Simulation summary

Within DFT-r2SCAN, SSc3Se2 in Immm, #71 is found to have an a-axis lattice constant of 3.811 Å, a cell parameter along the b axis of 5.351 Å, a c lattice constant of 11.54 Å, a theoretical density of 4.584 g/cm^3 and an average distance from each atom to its closest neighbor of 2.613 Å.
D022 niobium trialuminide was studied in DFT-PBE, where its a-axis lattice constant equals 3.852 Å and its c lattice constant equals 8.635 Å. As measured, NbAl3 (I4/mmm) has a = 3.845, c = 8.601 Å (diffraction).
In2B2PAs3 in Cm was studied in DFT-r2SCAN, where its a-axis lattice constant equals 13.73 Å, its cell parameter along the b axis equals 3.756 Å, its c lattice constant equals 6.755 Å, its theoretical density equals 5.343 g/cm^3, its average distance from each atom to its closest neighbor equals 2.215 Å and its ∠(a, c) of the conventional cell equals 115.2 deg.
Within DFT-HSE06, AgCuGa2O4 in P-6m2, #187 (at a pressure of 4.5 GPa) is found to have an a-axis lattice constant of 2.956 Å, a c lattice constant of 11.84 Å, a theoretical density of 6.946 g/cm^3, an average distance from each atom to its closest neighbor of 1.939 Å, a min. O–1NN distance of 1.841 Å and a maximum first-shell O–neighbour separation r_max of 2.078 Å.
orthorhombic strontium plumbate was studied in DFT-PBE, where its a-axis lattice constant equals 6.107 Å, its cell parameter along the b axis equals 8.470 Å and its c lattice constant equals 5.950 Å. In experiments on SrPbO3 (Pnma), a = 5.964, b = 8.32, c = 5.86 Å (diffraction, on the paper's own axes).
Within DFT-r2SCAN, P2ScZr in C2/m, #12 is found to have an a-axis lattice constant of 6.479 Å, a cell parameter along the b axis of 3.738 Å, a c lattice constant of 6.508 Å, a theoretical density of 4.426 g/cm^3, an average distance from each atom to its closest neighbor of 2.646 Å and an average bond length from Zr to its 6 closest atoms of 2.653 Å.
Within DFT-HSE06, Cs2HgTe2 in I4/mmm, #139 is found to have an a-axis lattice constant of 5.569 Å, a c lattice constant of 18.81 Å, a theoretical density of 4.109 g/cm^3 and an average distance from each atom to its closest neighbor of 3.117 Å.
Pd3Si2 in R-3m, #166 ((0001) plane strained biaxially by -2.4%) was studied in DFT-r2SCAN, where its a-axis lattice constant equals 2.819 Å, its c lattice constant equals 30.20 Å, its theoretical density equals 8.996 g/cm^3, its average distance from each atom to its closest neighbor equals 2.476 Å, its min. Pd–1NN distance equals 2.450 Å and its maximum first-shell Pd–neighbour separation r_max equals 2.819 Å.
Ti3Al (trititanium aluminide) in P6_3/mmc, #194 ((11-20) plane strained biaxially by -1%) was studied in DFT-r2SCAN, where its a-axis lattice constant equals 5.715 Å, its c lattice constant equals 4.585 Å, its theoretical density equals 4.329 g/cm^3, its average distance from each atom to its closest neighbor equals 2.801 Å, its min. Ti–1NN distance equals 2.800 Å and its maximum first-shell Ti–neighbour separation r_max equals 2.986 Å. Measurements on unstrained Ti3Al (P63/mmc) find a density of 4.2 g/cm³. Measurements on unstrained Ti3Al (α2, D0_19, P63/mmc) find a = 5.782, c = 4.629 Å.
Within HSE06+D3, Cs2ZnGe3Se8 in P212121 is found to have an a-axis lattice constant of 7.501 Å, a cell parameter along the b axis of 12.207 Å and a c lattice constant of 17.472 Å. Experimentally, it has a = 7.576, b = 12.619, c = 17.654 Å (293 K, diffraction, on the paper's own axes).
The point defect As_Se (site 3 of 4) in CsSe8Ti5 in C2/m, #12 (site fraction 1/16) was studied in DFT-r2SCAN, where its a-axis lattice constant equals 19.05 Å, its cell parameter along the b axis equals 3.657 Å, its c lattice constant equals 9.284 Å, its average bond length at the dopant site (3 nearest neighbors) equals 2.506 Å and its volume change per atom equals 0.071 %.
Within DFT-PBEsol, CoFe14Ni in I4/mmm, #139 ((001) plane strained biaxially by -1%) is found to have an a-axis lattice constant of 5.542 Å, a c lattice constant of 11.34 Å, a theoretical density of 8.578 g/cm^3, an average distance from each atom to its closest neighbor of 2.413 Å, a min. Ni–1NN distance of 2.432 Å and a maximum first-shell Ni–neighbour separation r_max of 2.432 Å.
Within DFT-HSE06, BaMg2S3 in Immm, #71 is found to have an a-axis lattice constant of 4.092 Å, a cell parameter along the b axis of 5.203 Å, a c lattice constant of 12.98 Å, a theoretical density of 3.390 g/cm^3, an average distance from each atom to its closest neighbor of 2.617 Å and a shortest interatomic distance of 2.468 Å.
Within DFT (LDA), ordered scheelite-type bismuth iron molybdate is found to have an a-axis lattice constant of 16.662 Å, a cell parameter along the b axis of 11.374 Å, a c lattice constant of 5.212 Å and a crystallographic angle β of 107.94 deg.
ScGe2SbTe5 in P3m1 was studied in r²SCAN+rVV10, where its a-axis lattice constant equals 4.204 Å, its c lattice constant equals 17.09 Å, its theoretical density equals 6.030 g/cm^3, its average distance from each atom to its closest neighbor equals 2.922 Å, its min. Sb–1NN distance equals 2.957 Å and its maximum first-shell Sb–neighbour separation r_max equals 3.242 Å.
Cl4CsKPd in Pmmm, #47 ((001) plane strained biaxially by -3%) was studied in DFT-r2SCAN, where its a-axis lattice constant equals 4.172 Å, its cell parameter along the b axis equals 6.831 Å, its c lattice constant equals 7.869 Å, its theoretical density equals 3.111 g/cm^3, its average distance from each atom to its closest neighbor equals 2.612 Å and its min. Pd–1NN distance equals 2.317 Å.